Calculated properties

At the DFT-r2SCAN level, K2Ti(IO3)6 (R-3) shows a r.m.s. amplitude of thermal vibration of K along the c-axis at T = 298 K of 0.150 Å, a u_rms of K perpendicular to c at 298 K of 0.140 Å, a r.m.s. amplitude of thermal vibration of Ti along the c-axis at T = 298 K of 0.106 Å, a u_rms of Ti perpendicular to c at 298 K of 0.099 Å, a r.m.s. amplitude of thermal vibration of I along the c-axis at T = 298 K of 0.097 Å and a u_rms of I perpendicular to c at 298 K of 0.098 Å.
According to r2SCAN+rVV10, ZnGe4Te5 (P3m1) has a theoretical density of 6.01 g cm⁻³, a signed distance to the hull of all other phases (positive above) of 44 meV per atom and an E_coh of 3.15 eV/atom.
According to DFT-r2SCAN, the (31-1) surface of Ni2VSn (C2/m) (ending in Ni2VSn over Ni2VSn) has an atom-projected moment m of the V atoms closest to the surface of 2.00 Bohr magnetons.
According to r2SCAN shifted to the HSE06 gap, EuB2H6 (C2/m) has a photon energy hν at the 1 per micron onset of direct absorption of 2.94 eV, a calculated absorption onset energy minus bandgap of 0.15 eV, a photon energy hν at the 10 per micron onset of direct absorption of 3.58 eV, an α at 589 nm (direct transitions only) of 0.00 per μm and a η_max of an ideal 0.5 μm thick solar cell (direct transitions only) of 5.0 %.
At the r2SCAN+rVV10 level, Y5PtTe4 (I4/mmm) shows a spectral position of the reflectivity minimum of 610 nm and a reflectance at the local minimum of the reflection spectrum of 19 %.
At the DFT-HSE06 level, C18H14CuN8 (P-1) shows a calculated electronic band gap of 3.99 eV.
At the DFT-HSE06 level, ZnO (11-20) (P63mc) on top of GaP (100) (F-43m) (remark: this method missed its lab check) shows a barrier height for electrons going from GaP to ZnO of -1.09 eV.
According to DFT-r2SCAN, CaY2S4 (Pnma) has an E_hull of 22 meV per atom, an E_coh of 5.57 eV/atom and a theoretical density of 3.46 g cm⁻³. Experimentally, it has a density of 3.48 g/cm³ (Yb3S4 type, low-temperature modification, X-ray).
At the DFT-r2SCAN level, the L12 IrMn3(110) surface (Pm-3m) shows a surface energy σ of 2.18 J m-2.
At the r2SCAN+U level, PuLiO4 (P21/c) shows a largest local spin moment inside an integration sphere of 1.00 Bohr magnetons, a splitting between spin-up and spin-down bands averaged over the top 1 eV of filled states of 0.037 eV, a mean spin-splitting energy over the first 1 eV of the unoccupied bands of 0.032 eV and a stabilization energy of the best altermagnetic state over the best competing magnetic state of -0.1 meV per magnetic atom.
According to DFT-r2SCAN, Ca3TeC3 (P-6m2) has a median of the energy distribution of optical transitions of 5.092 eV.
According to r2SCAN with HSE06 band edges, Al on Si's site in Cu2MgSiS4 (Pmn21) (in the growth that favours it most) has a defect formation energy E^f for a mid-gap Fermi level of -0.06 eV.
At the DFT-HSE06 level, the (10-10) surface of RbPbIO6 (P6322) (ending in Pb (out of PbI) over 2 O, 2 O, I (out of PbI) and 2 O, from the bulk band edges) shows a valence band maximum below the vacuum level of 7.06 eV.
According to DFT-r2SCAN, Ti3N5 (P4/nmm) has a bulk modulus B of 79 GPa.
At the DFT-r2SCAN level, the Ti3Hf2N4(0001) surface (P-3m1) (terminated by Ti over N and Hf) shows a mean of the two principal surface stresses (tension positive) of 0.9 N/m.
According to r2SCAN+rVV10, TaSe2 (Fmm2) has a number of electrons in occupied 5d states per Ta atom of 3.9, a number of electrons in occupied 4p states per Se atom of 4.3 and a VBM-referenced center of mass of the occupied Se 4p partial DOS of -3.00 eV.
At the DFT-r2SCAN level, NpTaO5 (C2/c) shows a closest Np–O contact distance of 1.95 Å and a closest Ta–O contact distance of 1.95 Å.
At the r2SCAN with HSE06's shift level, a-La₂O₃–SiO₂–HfO₂ (49.3 mol% La₂O₃, 32.8 mol% SiO₂, 17.9 mol% HfO₂) (remark: a learned potential made the glass) shows a calculated Tauc gap of 5.498 eV and a n (λ = 633 nm) of 1.958.
According to DFT-r2SCAN, hcp Ag (P63/mmc) (+2.25% shear strain between [0001] and [11-20]) has a mean distance to the closest neighbouring atom of 2.886 Å, a minimum distance from Ag to its nearest neighbors of 2.886 Å and a longest Ag–neighbour distance in the first coordination sphere of 2.948 Å.
According to r2SCAN+rVV10, PrRbS2 (R-3m) (absolute temperature 600 K) has a median free path of the heat carriers of 11 nm, a median speed of heat-carrying phonons of 2.1 km s⁻¹ and a thermal-conductivity-weighted median phonon lifetime of 5.3 ps.
According to r2SCAN+rVV10, C18H11F5 (P-1) has an average Bader charge of C of 0.15 e, an average Bader charge of H of 0.05 e and an average Bader charge of F of -0.67 e.
According to r2SCAN+rVV10, Ge2TeSe (R3m) (at 600 K) has a cubic anharmonicity of the forces at classical thermal amplitudes as a percentage of the harmonic term of 27, a 100 × τ_4ph⁻¹/τ_total⁻¹ for heat-carrying modes of 18 and a Wigner coherence term as a percentage of total κL of 7.
According to DFT-r2SCAN, TaAlO4 (I41md) (absolute temperature 300 K) has a cubic anharmonicity of the forces at classical thermal amplitudes as a percentage of the harmonic term of 12, a 100 × τ_4ph⁻¹/τ_total⁻¹ for heat-carrying modes of 5 and a Wigner coherence term as a percentage of total κL of 4.
According to DFT-r2SCAN, RhLiRb2H6 (P-3m1) has an electron effective mass in the ab plane of 1.4 mₑ and a me*[001] of 0.90 mₑ.
According to r2SCAN+U, VO2 (Pca21) has a bulk modulus B of 234 GPa. As measured, VO2 (monoclinic M1, P21/c) has a bulk modulus of 213 GPa (300 K, high-pressure powder XRD).
According to r2SCAN with HSE06's shift, aluminum hafnium zirconium oxynitride glass (Al0.38Hf0.37Zr0.25O0.868N0.628) (remark: a learned potential made the glass) has a calculated Tauc gap of 3.430 eV and a n (λ = 633 nm) of 2.279.
At the r2SCAN+rVV10 with HSE06 band edges level, NaI (100) (Fm-3m) on top of GeS (100) (Pnma) shows a barrier height for holes going from NaI to GeS of -1.03 eV and a barrier height for electrons going from GeS to NaI of 1.75 eV.
According to r2SCAN+rVV10, RbCrP2Se2S5 (C2) has a density of states effective mass for electrons of 6.9 mₑ, a 300 K effective density of conduction-band states NC of 4.6e+20 cm^-3, a separation between the lowest conduction band and the next one of the same spin of 0.00 eV, a hole effective mass of 1.8 mₑ, a density of states effective mass of holes of 4.8 mₑ and an effective DOS Nv (T = 300 K) of 2.6e+20 cm^-3.
According to DFT-r2SCAN, ZnRhV (P4/nmm) has a Vzz at the Zn nucleus of -1.05 ×10²¹ V/m², an asymmetry parameter of the electric field gradient at Zn of 0.00, a Zn quadrupolar coupling magnitude of 3.11 MHz and a highest nuclear quadrupole resonance frequency of zinc of 0.932 MHz.
According to r2SCAN+rVV10, C12H9ClN2S (P-1) has a formation energy per atom of 0.01 eV/atom.
According to DFT-r2SCAN, Sr2MgNi3As4 (P-4m2) has a Vzz at the Sr nucleus of 1.68 ×10²¹ V/m², an asymmetry parameter of the electric field gradient at Sr of 0.55, a Sr quadrupolar coupling magnitude of 12.4 MHz, a highest nuclear quadrupole resonance frequency of strontium of 2.01 MHz, a Vzz at the Mg nucleus of 0.05 ×10²¹ V/m² and an asymmetry parameter of the electric field gradient at Mg of 0.00.
According to DFT-r2SCAN, Pd8PTe2 (C2/m) has a density of electronic states at εF of 0.45 per eV per atom.